{"compound": "Rb3Ce2PuS6", "space_group": "C2/m, #12", "method": "r²SCAN+rVV10", "energy above the convex hull [meV atom⁻¹]": 0.0, "energy of cohesion [eV atom⁻¹]": 4.85, "ρ [g/cm^3]": 4.61, "energy of formation including the spin-orbit interaction [eV atom⁻¹]": -2.062}
{"compound": "Ti6Ir2N", "space_group": "C2/m, #12", "method": "r2SCAN", "Vzz at the N nucleus [×10²¹ V/m²]": 0.23, "η of the EFG at N": 0.23, "absolute value of the nuclear quadrupole coupling constant of nitrogen [MHz]": 0.115, "highest zero-field quadrupole resonance frequency of the N nuclei [MHz]": 0.093}
{"compound": "CsAcHgTe3", "space_group": "Cmcm, #63", "method": "r²SCAN+rVV10", "average net Bader charge per Cs atom [e]": 0.79, "average net Bader charge per Hg atom [e]": 0.03, "average net Bader charge per Ac atom [e]": 1.92, "average net Bader charge per Te atom [e]": -0.91}
{"compound": "In4Sn3", "space_group": "R-3m, #166", "method": "r2SCAN", "plasma frequency [eV]": 7.18, "rms electron group velocity at EF [×10⁵ m/s]": 10.2, "bulk resistivity × electron mean free path [×10⁻¹⁶ Ω m²]": 10.4, "plasma frequency along the direction where it is lowest [eV]": 6.89, "Drude plasma energy (maximum over directions) [eV]": 7.32, "ρ × λ (best axis) [×10⁻¹⁶ Ω m²]": 9.95}
{"compound": "CsAg2MoBr8", "space_group": "P-1, #2", "method": "r²SCAN+U+rVV10", "energy above the convex hull [meV atom⁻¹]": 62, "ρ [g/cm^3]": 4.68}
{"compound": "ordered Mg0.5Cd0.5Te", "space_group": "I-42d, #122", "method": "r²SCAN+rVV10 and r²SCAN", "maximum thickness-shear electromechanical coupling coefficient k² [%]": 1.1, "maximum e31,f of a clamped film [C m⁻²]": 0.13, "energy harvesting figure of merit in the optimum orientation [GPa]": 0.2}
{"compound": "Bi3GaS6", "space_group": "Cmc2_1, #36", "system": "Pm substituting for Bi, on the 8b lattice site at 0.19, 0.4, 0.07", "method": "r²SCAN+rVV10 with HSE06 band edges", "remark": "further charges may be stable; Its formation energy is below zero at every Fermi level, so either the crystal takes up this defect in bulk, or a competing phase that would limit it isn't listed", "ZPL energy for electron capture by the +3 charge state [eV]": 1.77, "lattice relaxation energy for electron capture by the +3 charge state [eV]": 0.41, "average vibrational quantum for electron capture by a centre of charge +3 [meV]": 36, "lower bound to the Huang-Rhys S factor for electron capture at a centre in charge state +3": 11.4, "configuration-coordinate crossing-point barrier for electron capture by the +3 charge state [eV]": 1.12, "emission peak energy for radiative electron capture in charge state +3 [eV]": 1.36}
{"compound": "CuRh2O4", "space_group": "I41/amd", "method": "r²SCANh", "mean atomic volume [Å³/atom]": 10.7, "experiment": "volume = 10.76 Å³/atom (295 K, diffraction)"}